We ran r2SCAN on Am2ReO5 (space group I4/m) and found that its n-type DOS effective mass is 3.7 mₑ, its effective density of states for electrons at room temperature is 1.8e+20 per cm³, its spacing of the two lowest conduction bands in the spin channel of the CBM is 0.04 eV, its effective mass of holes is 13 mₑ, its m_dh* is 14 mₑ and its 300 K effective density of valence-band states N_V is 1.3e+21 per cm³. When LaClAt₂ (space group R3m, rhombohedral) is calculated with r2SCAN+D3(BJ), the E_form is -2.06 eV per atom. We ran r2SCAN on Pb at the Si position in a-Si₄₀N₄₀O₂₀ (at.%) (site-averaged, E_F at VBM, μ from fcc Pb and elemental Si) (remark: the same calculation in HSE06 failed its lab check in oxides; a learned potential made the glass) and found that its E_f (q = +1) is 6.81 eV, its E_f (q = 0) is 6.61 eV, its E_f (q = -1) is 8.20 eV and its E_f (q = -2) is 9.61 eV. We ran PBEsol+DMFT on layered perovskite Sr₂VO₄ (+0.8% isotropic strain within the (100) plane) and found that its largest screened d-shell local moment in the paramagnetic phase is 0.691 μB, its largest unscreened (instantaneous) d-shell local moment is 1.576 μB and its quasiparticle mass enhancement is 2.144. We ran r2SCAN+rVV10 on Rb₂Pt₃CmS₆ (space group Fmmm, orthorhombic) and found that its volume per atom is 24.7 Å³/atom. We ran r2SCAN+rVV10 on WSeS (space group P-6m2, hexagonal) (600 K) and found that its lattice thermal conductivity κ_L is 35 W/(m K), its κ_lat without phonon-isotope scattering is 38 W/(m K), its lattice thermal conductivity including grain-boundary scattering (100 nm grains) is 16 W/(m K), its phonon thermal diffusivity D_ph is 17 mm²/s, its volumetric heat capacity at constant volume is 2.08 MJ/(m³ K) and its mode-heat-capacity-weighted average anharmonic linewidth as a percentage of frequency is 0.42. When CaYbNi₄Ge₂ (space group P-6m2, hexagonal) is calculated with r2SCAN, the Drude plasma frequency is 4.80 eV, the root-mean-square Fermi velocity is 4.46 ×10⁵ m/s, the product of electrical resistivity ρ and carrier mean free path λ is 10.3 ×10⁻¹⁶ Ω m², the min. plasma freq. is 2.65 eV, the maximum plasma frequency is 5.58 eV and the figure of merit ρλ along the optimal transport axis is 7.88 ×10⁻¹⁶ Ω m². We ran r2SCAN on LaMoB₄ (space group Pbam, orthorhombic) and found that its electron effective mass along a is 0.58 mₑ, its electron effective mass m_e* along the b direction is 0.65 mₑ and its m_e* along c is 0.78 mₑ. We ran HSE06 on the (2 0 -1) face of Bi₂O₂(SO₄) (space group C2/c, monoclinic) (terminated by O over 2 O, from the bulk band edges) and found that its surface electron affinity (EA) is 3.18 eV. We ran r2SCAN+rVV10 on Ca2Ga2Se2S3 (space group P-3m1) (at 300 K) and found that its median speed of the phonons responsible for heat conduction along the hardest heat-flow direction is 0.98 km/s and its median phonon scattering time for heat-carrying modes in the direction of poorest heat conduction is 46 ps. We ran MS0 on InSbO2 (space group R-3m) and found that its computed VBM–CBM gap is 0.00 eV. When Ti₄Fe₃Pt (space group P4/mmm, tetragonal) is calculated with r2SCAN, the volume per atom is 14.1 Å³/atom. When Y₄N₃ (space group R-3m, rhombohedral) is calculated with r2SCAN+D4, the elastic shear modulus is 65 GPa and the Young's modulus of elasticity is 164 GPa. When negative charge carriers (e⁻) in chalcopyrite ZnGeP₂ (space group I-42d, tetragonal) is calculated with PBEsol on HSE06 bands + SOC (remark: The power factor isn't converged with the carriers' mesh of wavevectors), the phonon cutoff energy is 49 meV. When Sc₂TeSe (space group P-6m2, hexagonal) is calculated with LDA, the bulk modulus B_0 is 86 GPa. We ran r2SCAN on Ba2Y2O5 (space group P4/mmm) and found that its m_h (∥ ab) is 1.1 mₑ. When Cs2HgO2 (space group I4/mmm) is calculated with r2SCAN+rVV10, the root-mean-square displacement of cesium along the c axis at 298 K is 0.153 Å, the rms displacement of Cs perpendicular to c at 298 K is 0.148 Å, the root-mean-square displacement of mercury along the c axis at 298 K is 0.145 Å, the rms displacement of Hg perpendicular to c at 298 K is 0.146 Å, the root-mean-square displacement of oxygen along the c axis at 298 K is 0.150 Å and the rms displacement of O perpendicular to c at 298 K is 0.176 Å. We ran r2SCAN on WFe2Pt3 (space group P4/mmm) and found that its maximum ρλ over the transport axes is 58.0 ×10⁻¹⁶ Ω m². When Tl₂CaO₂ (space group R-3m, rhombohedral) (300 K) is calculated with r2SCAN+rVV10, the frequency ω at which the normalized cumulative κ_L of 100 nm grains reaches 50% is 67 1/cm and the frequency ω at which the normalized cumulative κ_L of 100 nm grains reaches 90% is 248 1/cm. When Ba₄InO (space group Cmcm, orthorhombic) is calculated with r2SCAN, the visible light transmittance of a film 10 nm thick is 43 %, the LSPR quality factor −ε′/ε″ (λ = 633 nm) is 0.08, the R(633 nm) is 45 % and the 633 nm reflectivity contrast between light polarizations is 3 points. We ran r2SCAN+rVV10 on VMo₃Se₈ (space group P-6m2, hexagonal) and found that its V_zz(V) is -5.40 ×10²¹ V/m², its asymmetry parameter of the electric field gradient at V is 0.00, its modulus of the vanadium nuclear quadrupole coupling e²Qq/h is 6.79 MHz and its highest zero-field quadrupole resonance frequency of the V nuclei is 1.46 MHz. When Cd4Be3Si3O12S (space group P-43n) is calculated with r2SCAN, the V_zz(Si) is 0.32 ×10²¹ V/m², the asymmetry parameter of the electric field gradient at Si is 0.00, the V_zz(O) is -5.20 ×10²¹ V/m², the asymmetry parameter of the electric field gradient at O is 0.74, the modulus of the oxygen nuclear quadrupole coupling e²Qq/h is 3.22 MHz and the highest zero-field quadrupole resonance frequency of the O nuclei is 0.889 MHz. When BaOs₂P₂ (space group I4/mmm, tetragonal) is calculated with r2SCAN, the elastic shear modulus is 52.5 GPa, the Young's modulus of elasticity is 135 GPa, the Poisson ratio is 0.29, the ρ is 9.55 g/cm3, the bulk modulus of elasticity is 95.5 GPa and the universal elastic anisotropy index is 1.8. We ran r2SCAN on NiPdGaAl (space group F-43m, cubic) and found that its R(450 nm) is 45 %, its R(550 nm) is 29 %, its R(633 nm) is 37 % and its R(650 nm) is 41 %. When L12 PdCu3 (space group Pm-3m) is calculated with PET-MAD-S 1.6 (machine-learned potential), the volume per atom is 12.4 Å³/atom. As measured, it has a volume of 12.56 Å³/atom (diffraction). When Ba2ScTaS6 (space group P21/c) is calculated with r2SCAN, the V_zz(Ba) is 3.78 ×10²¹ V/m², the asymmetry parameter of the electric field gradient at Ba is 0.85, the modulus of the barium nuclear quadrupole coupling e²Qq/h is 21.6 MHz, the highest zero-field quadrupole resonance frequency of the Ba nuclei is 12.0 MHz, the V_zz(Sc) is 0.175 ×10²¹ V/m² and the asymmetry parameter of the electric field gradient at Sc is 0.74. We ran r2SCAN on CaMg₁₄Zr (space group P4/mmm, tetragonal) and found that its Bader volume averaged over Ca sites is 16.6 Å³, its Bader volume averaged over Mg sites is 20.8 Å³ and its Bader volume averaged over Zr sites is 64.4 Å³. We ran r2SCAN+rVV10 on a-Al₀.₈₅Si₀.₁₅O₀.₆₃N₀.₆₃ (remark: a learned potential made the glass) and found that its average Born effective charge of Al is 2.71 e, its average Born effective charge of N is -2.34 e, its average Born effective charge of O is -2.04 e and its average Born effective charge of Si is 3.06 e. We ran PET-OMat-S (machine-learned potential) on Au₂SiSe₃ (space group Cc, monoclinic) and found that its Hill shear modulus is 11.38 GPa, its Young's modulus (Voigt–Reuss–Hill average) is 27.16 GPa, its polycrystalline Poisson's ratio ν (Hill average) is 0.193, its polycrystalline longitudinal sound velocity is 2.093 km/s, its isotropic aggregate V_S is 1.291 km/s and its θ_D from the mean sound velocity is 141.8 K. When MnNi₅ (space group Cmmm, orthorhombic) is calculated with MEAM (force field), the volume per atom is 11.2 Å³/atom. We ran r2SCAN on Ru₅PdAl₆ (space group Immm, orthorhombic) and found that its superconducting T_c for a Coulomb pseudopotential of 0.10 is 0.00 K and its superconducting T_c for a Coulomb pseudopotential of 0.16 is 0.00 K. We ran r2SCAN shifted to the HSE06 gap on Ba3SiN3H (space group Cmce) and found that its n(0) is 2.32, its clamped-ion dielectric permittivity ε(∞) is 5.37, its n(589 nm) is 2.51, its static electronic birefringence is 0.119, its Δn(589 nm) is 0.170 and its threshold energy for direct absorption of 1 per micrometer is 2.62 eV.